CuPd3Se6 [R3, No. 146]
functional: r²SCAN
energy above hull: 69 meV/atom
cohesive energy: 3.38 eV/atom
states at Fermi level: 0.48 per eV per atom
unenhanced Sommerfeld coefficient: 11.4 mJ/(mol K²)
density: 7.10 g/cm³

Ac3Fe4O12Sr [Amm2, No. 38]
functional: r²SCAN+U
energy above hull: 5 meV/atom
states at Fermi level: 0.10 per eV per atom
unenhanced Sommerfeld coefficient: 4.8 mJ/(mol K²)
density: 7.93 g/cm³
formation energy with spin-orbit coupling: -2.689 eV/atom

Au8CuSi2 [Immm, No. 71]
functional: r²SCAN
energy above hull: 109 meV/atom
cohesive energy: 3.61 eV/atom
states at Fermi level: 0.30 per eV per atom
unenhanced Sommerfeld coefficient: 7.7 mJ/(mol K²)
density: 14.65 g/cm³
formation energy with spin-orbit coupling: 0.073 eV/atom

EuH6N3Rb [C2/c, No. 15]
functional: r²SCAN
energy above hull: 0.0 meV/atom
cohesive energy: 3.39 eV/atom
states at Fermi level: 0.17 per eV per atom
unenhanced Sommerfeld coefficient: 4.4 mJ/(mol K²)
density: 3.37 g/cm³

Pt3Sc [P63/mmc, No. 194]
functional: r²SCAN
energy above hull: 35 meV/atom
cohesive energy: 6.35 eV/atom
states at Fermi level: 0.73 per eV per atom
unenhanced Sommerfeld coefficient: 6.88 mJ/(mol K²)
density: 16.55 g/cm³
formation energy with spin-orbit coupling: -1.051 eV/atom
lab value: Pt3Sc (Pm-3m): formation enthalpy -380 kJ/mol

ordered Mg2NiGa0.5Al0.5 [P-6m2, No. 187]
functional: r²SCAN
energy above hull: 74 meV/atom
cohesive energy: 3.06 eV/atom
states at Fermi level: 0.32 per eV per atom
unenhanced Sommerfeld coefficient: 2.96 mJ/(mol K²)
density: 3.90 g/cm³

As2GeSc6Te3 [C2/m, No. 12]
functional: r²SCAN
energy above hull: 22 meV/atom
cohesive energy: 4.79 eV/atom
states at Fermi level: 0.40 per eV per atom
unenhanced Sommerfeld coefficient: 11.2 mJ/(mol K²)
density: 5.25 g/cm³
formation energy with spin-orbit coupling: -1.406 eV/atom

C4La3Rh [C2/m, No. 12]
functional: r²SCAN
energy above hull: 34 meV/atom
cohesive energy: 6.37 eV/atom
states at Fermi level: 0.23 per eV per atom
unenhanced Sommerfeld coefficient: 4.24 mJ/(mol K²)
density: 6.61 g/cm³

Au3SnY2 [Pmm2, No. 25]
functional: r²SCAN
energy above hull: 88 meV/atom
cohesive energy: 4.48 eV/atom
states at Fermi level: 0.43 per eV per atom
unenhanced Sommerfeld coefficient: 6.12 mJ/(mol K²)
density: 10.94 g/cm³
formation energy with spin-orbit coupling: -0.877 eV/atom

NiPt5Zn6 [P2/m, No. 10]
functional: r²SCAN
energy above hull: 8 meV/atom
cohesive energy: 4.06 eV/atom
states at Fermi level: 0.23 per eV per atom
unenhanced Sommerfeld coefficient: 6.5 mJ/(mol K²)
density: 14.32 g/cm³
formation energy with spin-orbit coupling: -0.538 eV/atom

Ca5Pd2Rh [Pbam, No. 55]
functional: r²SCAN
energy above hull: 60 meV/atom
cohesive energy: 3.47 eV/atom
states at Fermi level: 0.48 per eV per atom
unenhanced Sommerfeld coefficient: 9.12 mJ/(mol K²)
density: 4.17 g/cm³

CuGaLa [Pnma, No. 62]
functional: r²SCAN
energy above hull: 9 meV/atom
cohesive energy: 4.05 eV/atom
states at Fermi level: 0.58 per eV per atom
unenhanced Sommerfeld coefficient: 4.14 mJ/(mol K²)
density: 7.22 g/cm³

Ca8MgAu2 [C2/m]
functional: r²SCAN
energy above hull: 42 meV/atom
cohesive energy: 2.63 eV/atom
states at Fermi level: 0.70 per eV per atom
unenhanced Sommerfeld coefficient: 18.0 mJ/(mol K²)
density: 3.31 g/cm³
formation energy with spin-orbit coupling: -0.351 eV/atom

CoGe3Pr [I4mm, No. 107]
functional: r²SCAN
energy above hull: 0.0 meV/atom
states at Fermi level: 0.34 per eV per atom
unenhanced Sommerfeld coefficient: 4.00 mJ/(mol K²)
density: 7.58 g/cm³

Ca2Ir2In [Immm]
functional: r²SCAN
energy above hull: 12 meV/atom
cohesive energy: 4.71 eV/atom
states at Fermi level: 0.36 per eV per atom
unenhanced Sommerfeld coefficient: 4.25 mJ/(mol K²)
density: 8.75 g/cm³
formation energy with spin-orbit coupling: -0.536 eV/atom

AgS4Ta2 [P-3m1, No. 164]
functional: r²SCAN+rVV10
energy above hull: 48 meV/atom
cohesive energy: 5.60 eV/atom
states at Fermi level: 0.32 per eV per atom
unenhanced Sommerfeld coefficient: 5.25 mJ/(mol K²)
density: 7.81 g/cm³
formation energy with spin-orbit coupling: -0.995 eV/atom

Ir3NiSb12 [R-3, No. 148]
functional: r²SCAN+rVV10
energy above hull: 27 meV/atom
cohesive energy: 4.13 eV/atom
states at Fermi level: 0.28 per eV per atom
unenhanced Sommerfeld coefficient: 10.4 mJ/(mol K²)
density: 8.74 g/cm³
formation energy with spin-orbit coupling: -0.293 eV/atom

AsNi5 [C2/m, No. 12]
functional: r²SCAN
energy above hull: 63 meV/atom
cohesive energy: 4.42 eV/atom
states at Fermi level: 1.05 per eV per atom
unenhanced Sommerfeld coefficient: 14.82 mJ/(mol K²)
density: 9.23 g/cm³

MgZr3C [Cmcm]
functional: r²SCAN
energy above hull: 62 meV/atom
cohesive energy: 5.67 eV/atom
states at Fermi level: 0.74 per eV per atom
unenhanced Sommerfeld coefficient: 8.80 mJ/(mol K²)
density: 5.30 g/cm³

Ga5IrSr [P4/mmm, No. 123]
functional: r²SCAN
energy above hull: 125 meV/atom
cohesive energy: 3.70 eV/atom
states at Fermi level: 0.28 per eV per atom
unenhanced Sommerfeld coefficient: 4.62 mJ/(mol K²)
density: 7.64 g/cm³
formation energy with spin-orbit coupling: -0.397 eV/atom

MgNi6Sb [Pmm2, No. 25]
functional: r²SCAN
energy above hull: 96 meV/atom
cohesive energy: 4.09 eV/atom
states at Fermi level: 0.67 per eV per atom
unenhanced Sommerfeld coefficient: 12.64 mJ/(mol K²)
density: 8.49 g/cm³
formation energy with spin-orbit coupling: -0.067 eV/atom

AsCrOW [P4/nmm, No. 129]
functional: r²SCAN
energy above hull: 259 meV/atom
cohesive energy: 5.14 eV/atom
states at Fermi level: 0.28 per eV per atom
unenhanced Sommerfeld coefficient: 2.64 mJ/(mol K²)
density: 7.80 g/cm³
formation energy with spin-orbit coupling: -0.843 eV/atom

C3In3Sc2Ta4 [C2/c, No. 15]
functional: r²SCAN
energy above hull: 24 meV/atom
cohesive energy: 6.45 eV/atom
states at Fermi level: 0.39 per eV per atom
unenhanced Sommerfeld coefficient: 11.2 mJ/(mol K²)
density: 10.15 g/cm³
formation energy with spin-orbit coupling: -0.624 eV/atom

IrSn4 [Ccce, No. 68]
functional: r²SCAN
energy above hull: 31 meV/atom
cohesive energy: 4.18 eV/atom
states at Fermi level: 0.33 per eV per atom
unenhanced Sommerfeld coefficient: 3.95 mJ/(mol K²)
density: 9.56 g/cm³
formation energy with spin-orbit coupling: -0.137 eV/atom
lab value: IrSn4 (I41/acd): Sommerfeld coefficient 5.5 mJ/(mol K²) (below 2.5 K, by specific heat, on a single crystal)

K4NaPa3Se8 [R-3m, No. 166]
functional: r²SCAN+rVV10
energy above hull: 25 meV/atom
cohesive energy: 4.54 eV/atom
states at Fermi level: 0.39 per eV per atom
unenhanced Sommerfeld coefficient: 14.9 mJ/(mol K²)
density: 5.29 g/cm³
formation energy with spin-orbit coupling: -1.600 eV/atom

AuPbSm [P63/mmc, No. 194]
functional: r²SCAN
remark: 4f levels left out
energy above hull: 180 meV/atom
states at Fermi level: 0.41 per eV per atom
unenhanced Sommerfeld coefficient: 2.88 mJ/(mol K²)
density: 12.02 g/cm³
formation energy with spin-orbit coupling: -0.670 eV/atom

Ti3Rh2Pd3 [P-62m]
functional: r²SCAN
energy above hull: 73 meV/atom
cohesive energy: 5.32 eV/atom
states at Fermi level: 0.87 per eV per atom
unenhanced Sommerfeld coefficient: 16.40 mJ/(mol K²)
density: 9.13 g/cm³

AgAu4Y [P6/mmm, No. 191]
functional: r²SCAN
energy above hull: 74 meV/atom
cohesive energy: 3.91 eV/atom
states at Fermi level: 0.37 per eV per atom
unenhanced Sommerfeld coefficient: 5.28 mJ/(mol K²)
density: 13.83 g/cm³
formation energy with spin-orbit coupling: -0.463 eV/atom

Ge6Mg5Pr4 [Cmc21, No. 36]
functional: r²SCAN
energy above hull: 0.0 meV/atom
states at Fermi level: 0.09 per eV per atom
unenhanced Sommerfeld coefficient: 3.1 mJ/(mol K²)
density: 5.18 g/cm³

NiPdRhSc [Pmmm, No. 47]
functional: r²SCAN
energy above hull: 60 meV/atom
cohesive energy: 5.16 eV/atom
states at Fermi level: 0.66 per eV per atom
unenhanced Sommerfeld coefficient: 6.24 mJ/(mol K²)
density: 9.02 g/cm³

GaPd2Y6 [Immm, No. 71]
functional: r²SCAN
energy above hull: 26 meV/atom
cohesive energy: 4.55 eV/atom
states at Fermi level: 0.69 per eV per atom
unenhanced Sommerfeld coefficient: 14.67 mJ/(mol K²)
density: 5.74 g/cm³

C3Ga3Hf2V4 [C2/c, No. 15]
functional: r²SCAN
energy above hull: 0.0 meV/atom
cohesive energy: 5.93 eV/atom
states at Fermi level: 0.46 per eV per atom
unenhanced Sommerfeld coefficient: 13.0 mJ/(mol K²)
density: 8.70 g/cm³
formation energy with spin-orbit coupling: -0.703 eV/atom